Computed values

Calculations on Co substituting for Al (next to 3 C) in Al6C3N2 [R-3m] (1 in 18) with r2SCAN meta-GGA yield a unit-cell parameter a of 3.236 Å, a c-axis length of 40.48 Å, an average nearest-neighbor distance at the 3-coordinate dopant site of 1.882 Å and a relative change in mean atomic volume of -0.730 %. With r2SCAN meta-GGA, we obtain for a carbon atom occupying a nitrogen lattice site (next to 1 Hf, 4 Nb and 1 Ti) in HfTi2NbN4 [P4mm, #99] (1 in 16) a unit-cell parameter a of 3.099 Å, a c-axis length of 8.733 Å, an average nearest-neighbor distance at the 6-coordinate dopant site of 2.152 Å and a relative change in mean atomic volume of 0.508 %. Calculations on EuRu4Sb12 [Im-3, #204] with GGA-PBE yield a unit-cell parameter a of 9.399 Å. In experiments on it, a = 9.282 Å (X-ray diffraction). With r2SCAN meta-GGA, we obtain for HgTe [P42/mnm] (+0.5% biaxial strain in the (001) plane) a unit-cell parameter a of 8.079 Å, a c-axis length of 4.628 Å, a crystallographic density D_x of 7.216 g/cm³, a ⟨d_NN⟩ of 2.816 Å, a min. Te–1NN distance of 2.816 Å and a longest Te bond length in the first coordination shell of 2.905 Å. When unstrained HgTe (zincblende, F-43m) is measured, the density is 8.12 g/cm³ (calculated from unit cell). With r2SCAN meta-GGA, we obtain for Sc2PO [R-3m, #166] a unit-cell parameter a of 3.464 Å, a c-axis length of 16.93 Å, a crystallographic density D_x of 3.878 g/cm³ and a ⟨d_NN⟩ of 2.405 Å. With GGA-PBEsol, we obtain for a thin (100)-oriented layer of W2Pt4Ni3 (about 8 Å thick (on the ordered crystal's own axes)) a unit-cell parameter a of 3.770 Å, a lattice parameter b of 7.965 Å, a ⟨d_NN⟩ of 2.512 Å and a thickness between the outermost atoms of 6.601 Å. With r2SCAN meta-GGA, we obtain for Cu substituting for Ag in Mg4La5Ag [P4/mmm] (1 in 4) a unit-cell parameter a of 3.942 Å, a c-axis length of 19.63 Å, an average nearest-neighbor distance at the 8-coordinate dopant site of 3.237 Å and a relative change in mean atomic volume of -0.600 %. With r2SCAN meta-GGA, we obtain for ScNi3Ga2 [P6_3/mmc, #194] (-3% uniaxial strain along [0001]) a unit-cell parameter a of 4.077 Å, a c-axis length of 10.99 Å, a crystallographic density D_x of 7.567 g/cm³, a ⟨d_NN⟩ of 2.472 Å, a min. Sc–1NN distance of 2.703 Å and a longest Sc bond length in the first coordination shell of 2.943 Å. With HSE06 hybrid DFT, we obtain for SrCa2P2 [P-3m1] a unit-cell parameter a of 4.699 Å, a c-axis length of 7.491 Å, a crystallographic density D_x of 2.663 g/cm³, a ⟨d_NN⟩ of 2.920 Å and an average distance between Sr and its 6 nearest neighbours of 3.276 Å. With r2SCAN meta-GGA, we obtain for Y4Si5Ge [C2/m] (-1% uniaxial strain along [001]) a unit-cell parameter a of 7.249 Å, a lattice parameter b of 8.469 Å, a c-axis length of 7.154 Å, a crystallographic density D_x of 4.684 g/cm³, a ⟨d_NN⟩ of 2.672 Å and a min. Si–1NN distance of 2.397 Å. Calculations on a nitrogen atom occupying a sulfur lattice site (4-fold site) in trivanadium tetrasulfide [P6_3/m, #176] (1 in 16) with r2SCAN meta-GGA yield a unit-cell parameter a of 9.087 Å, a c-axis length of 3.214 Å, an average nearest-neighbor distance at the 4-coordinate dopant site of 2.139 Å and a relative change in mean atomic volume of -0.403 %. Calculations on diantimony pentoxide [C2/c, #15] with HSE06 hybrid DFT yield a unit-cell parameter a of 12.684 Å, a lattice parameter b of 4.801 Å, a c-axis length of 5.442 Å and a lattice parameter β of 103.66 deg. In experiments on it, a = 12.65, b = 4.78, c = 5.42 Å (powder, X-ray diffraction, on the paper's own axes). Calculations on MnFe2Co4Pt2 [P3m1, #156] (-2% biaxial strain in the (0001) plane) with GGA-PBEsol yield a unit-cell parameter a of 2.564 Å, a c-axis length of 18.60 Å, a crystallographic density D_x of 12.43 g/cm³, a ⟨d_NN⟩ of 2.465 Å, a min. Fe–1NN distance of 2.451 Å and a longest Fe bond length in the first coordination shell of 2.666 Å. With HSE06+D3, we obtain for Cr3B4 [Immm, #71] a unit-cell parameter a of 2.894 Å, a lattice parameter b of 3.086 Å and a c-axis length of 12.809 Å. As measured, it has a = 2.949, b = 2.992 Å (powder, X-ray diffraction, on the paper's own axes). Calculations on YInAl2N4 [I-4, #82] with r2SCAN meta-GGA yield a unit-cell parameter a of 4.847 Å, a c-axis length of 9.012 Å, a crystallographic density D_x of 4.921 g/cm³, a ⟨d_NN⟩ of 1.981 Å, a min. Y–1NN distance of 2.246 Å and a longest Y bond length in the first coordination shell of 2.246 Å. Calculations on A15 niobium-germanium [Pm-3n, #223] with optB86b-vdW yield a unit-cell parameter a of 5.131 Å. Experimentally, it has a = 5.195 Å (A15, neutron irradiated to 6.5e19 n/cm2, mostly amorphized, X-ray diffraction). With GGA-PBEsol, we obtain for Fe3Pt2Ni [C2/m, #12] (at 9 GPa) a unit-cell parameter a of 12.73 Å, a lattice parameter b of 2.609 Å, a c-axis length of 4.449 Å, a crystallographic density D_x of 13.93 g/cm³ and a ⟨d_NN⟩ of 2.512 Å. Calculations on TiTa2C2 [Immm, #71] with r2SCAN meta-GGA yield a unit-cell parameter a of 3.131 Å, a lattice parameter b of 4.362 Å, a c-axis length of 9.313 Å, a crystallographic density D_x of 11.33 g/cm³, a ⟨d_NN⟩ of 2.154 Å and an average distance between Ta and its 4 nearest neighbours of 2.166 Å. With r2SCAN meta-GGA, we obtain for Fr2RbH3 [I4/mmm] a unit-cell parameter a of 4.502 Å, a c-axis length of 19.00 Å, a crystallographic density D_x of 4.608 g/cm³, a ⟨d_NN⟩ of 3.081 Å, a min. Rb–1NN distance of 2.991 Å and a longest Rb bond length in the first coordination shell of 3.184 Å. With r2SCAN0, we obtain for Na2In2GeSe6 [Cc, #9] a unit-cell parameter a of 12.676 Å, a lattice parameter b of 8.250 Å, a c-axis length of 12.885 Å and a lattice parameter β of 108.44 deg. With r2SCAN meta-GGA, we obtain for CaMo2O4 [Cmcm, #63] a unit-cell parameter a of 3.302 Å, a lattice parameter b of 9.436 Å, a c-axis length of 10.14 Å, a crystallographic density D_x of 6.219 g/cm³, a ⟨d_NN⟩ of 2.098 Å and an average distance between Ca and its 6 nearest neighbours of 2.421 Å. Calculations on Sr4MgZnSb4 [Cm, #8] (+0.75% biaxial strain in the (001) plane) with r2SCAN meta-GGA yield a unit-cell parameter a of 17.87 Å, a lattice parameter b of 4.755 Å, a c-axis length of 7.908 Å, a crystallographic density D_x of 4.585 g/cm³, a ⟨d_NN⟩ of 3.031 Å and a min. Sb–1NN distance of 2.799 Å. Calculations on Sr2Au10AlGa [P-4m2, #115] with r2SCAN meta-GGA yield a unit-cell parameter a of 7.205 Å, a c-axis length of 5.327 Å, a crystallographic density D_x of 13.46 g/cm³, a ⟨d_NN⟩ of 2.802 Å, a min. Au–1NN distance of 2.663 Å and a longest Au bond length in the first coordination shell of 3.326 Å. With r2SCAN+D3(BJ), we obtain for Pt5S3Se5Te2 [P3m1, #156] (at 8 GPa) a unit-cell parameter a of 3.712 Å, a c-axis length of 23.14 Å, a crystallographic density D_x of 10.35 g/cm³, a ⟨d_NN⟩ of 2.480 Å, a min. S–1NN distance of 2.421 Å and a longest S bond length in the first coordination shell of 2.423 Å.